Simulation summary

Task: estimate the r²SCAN result for orthorhombic RuNiLa(103) (space group Imma).
Answer: work function 2.9 eV

Task: estimate the r²SCAN result for cubic PbRa2TeO6 (space group Fm-3m).
Answer: electron DOS effective mass 0.94 mₑ, effective DOS N_c (T = 300 K) 2.3e+19 cm⁻³, energy separation to the next conduction band 2.84 eV, hole eff. mass 0.67 mₑ, hole density-of-states effective mass 2.4 mₑ and effective density of states at the valence band edge at room temperature 9.2e+19 cm⁻³

Task: estimate the r²SCAN result for orthorhombic Ti3GeO8 (space group C222) (for T = 600 K).
Answer: median free path ℓ of the phonons that carry heat 16 nm, median phonon group velocity (heat-carrying modes) 3.8 km/s and τ_median of heat-conducting phonons 3.2 ps

Task: estimate the r2SCAN+rVV10 result for tetragonal GaAgGeSe4 (space group I-4).
Answer: theoretical lowest direct bandgap 1.66 eV
Experimentally, Ag0.5Ga0.5Ge0.5Se2 (alloy, I-42d) has a band gap of 1.86 eV.

Task: estimate the r2SCAN+rVV10 result for melt-quenched amorphous MgO/Sc2O3-doped Ta2O5 (11.3 mol% MgO and 9.4 mol% Sc2O3) (remark: a learned potential made the glass).
Answer: volumetric mass density 7.332 g/cm^3, elastic modulus 104.415 GPa, avg. CN of cations 5.726, mean bond length 1.989 Å and ΔE_form -3.088 eV atom⁻¹

Task: estimate the r²SCAN result for cubic Mg6GeO8(100) (space group Fm-3m) (remark: on (100), N next to Mg, H to Mg and O).
Answer: dissociation barrier of adsorbed NH3 with the functional used in this calculation 0.16 eV and E_TS for NH3 dissociation with this run's functional -1.44 eV

Q: What does r²SCAN give for Mg2Rh5PtB2 (space group P4/mbm)?
A: The N(E_F) with SOC is 0.69 per eV per atom and the atomisation energy per atom including spin-orbit effects is 5.21 eV atom⁻¹.

Q: What does r²SCAN give for SnNbS2 (space group P63/mmc)?
A: The root mean square atomic displacement (Sn, ∥ c, 298 K) is 0.114 Å, the u_rms of Sn perpendicular to c at 298 K is 0.154 Å, the root mean square atomic displacement (Nb, ∥ c, 298 K) is 0.069 Å, the u_rms of Nb perpendicular to c at 298 K is 0.068 Å, the root mean square atomic displacement (S, ∥ c, 298 K) is 0.075 Å and the u_rms of S perpendicular to c at 298 K is 0.079 Å.

Task: estimate the r²SCAN result for CaZn2P2 (space group P-3m1).
Answer: isochoric specific heat capacity (298 K) 0.491 kJ/(kg K)

Q: What does r²SCAN give for orthorhombic Fe2Sc3Si3 (space group Cmcm)?
A: The net spin moment is 0.0 Bohr magnetons per atom.

Task: estimate the G₀W₀@r2SCAN result for BN (space group Fmm2).
Answer: theoretical E_g^G₀W₀ 5.57 eV
When BN (hexagonal, P63/mmc) is measured, the band gap is 5.9 eV.

Task: estimate the r2SCAN+rVV10 result for Ge5Te6 (space group R-3m).
Answer: 4s-projected local density of states at the Fermi level per eV per germanium atom 0.24, 4p-projected local density of states at the Fermi level per eV per germanium atom 0.088, 5s-projected local density of states at the Fermi level per eV per tellurium atom 0.009 and 5p-projected local density of states at the Fermi level per eV per tellurium atom 0.61

Q: What does r²SCAN give for orthorhombic HfCuYS4 (space group Imma)?
A: The rms vibrational amplitude of Y in the a direction at 298 K is 0.098 Å, the rms displacement of Y along the b axis at 298 K is 0.087 Å, the root mean square atomic displacement (Y, ∥ c, 298 K) is 0.096 Å, the rms vibrational amplitude of Cu in the a direction at 298 K is 0.105 Å, the rms displacement of Cu along the b axis at 298 K is 0.144 Å and the root mean square atomic displacement (Cu, ∥ c, 298 K) is 0.114 Å.

Task: estimate the GGA-PBEsol result for NaGeBi (space group P63mc).
Answer: E_form -0.1 eV atom⁻¹

Q: What does r²SCAN give for the 99Ru Mössbauer spectrum of orthorhombic Ru6Nb5Sb (space group Immm)?
A: The ⟨δ⟩ relative to Ru metal is -0.13 mm/s.

Task: estimate the r2SCAN+rVV10 result for B2 caesium iodide.
Answer: K_0 14 GPa
When it is measured, the bulk modulus is 12.2 GPa.

Q: What does r²SCAN give for tetragonal InCu2Ti2 (space group P4/mbm)?
A: The shear modulus μ is 70.7 GPa, the Young's modulus E is 179 GPa, the Poisson's ratio is 0.27, the ρ_calc is 7.19 g/cm^3, the bulk modulus B is 128 GPa and the universal anisotropy index (5G_V/G_R + K_V/K_R − 6) is 0.43.

Q: What does GGA-PBEsol give for rhombohedral CoMn7 (space group R-3m)?
A: The K_0 is 200 GPa.

Q: What does r2SCAN+rVV10 give for orthorhombic PdK2As2 (space group Cmcm) (for T = 300 K)?
A: The 100 × F_cubic/F_harmonic at classical thermal displacements is 23, the 4ph percentage of the scattering rate of heat-carrying modes is 10 and the percentage of κ_lat carried by phonon coherences is 11.

Q: What does r2SCAN+rVV10 give for tetragonal Bi2AuLa (space group P4/nmm)?
A: The optical dielectric constant (real part, 633 nm) is -3.5 and the Im(ε) at 633 nm is 26.

Task: estimate the r2SCAN+rVV10 result for SrSnBi2 (space group P4/mmm).
Answer: density of states at the Fermi energy 0.55 per eV per atom

Task: estimate the r²SCAN result for tetragonal Sn5In2Ir5 (space group I4mm).
Answer: V_zz(In) 3.28 ×10²¹ V/m², EFG asymmetry (In) 0.21, absolute value of eQV_zz/h at the indium nucleus 61.3 MHz and highest In NQR frequency 10.2 MHz

Q: What does HSE give for monoclinic TiCrCsF6 (space group C2)?
A: The size of the largest magnetic moment inside any chromium atomic sphere is 3.14 Bohr magnetons and the size of the largest magnetic moment inside any titanium atomic sphere is 0.71 Bohr magnetons.

Task: estimate the r²SCAN result for the 193Ir Mössbauer spectrum of LaIrPdSb2 (space group P4/nmm).
Answer: Ir Mössbauer shift δ (w.r.t. Ir metal) -0.03 mm/s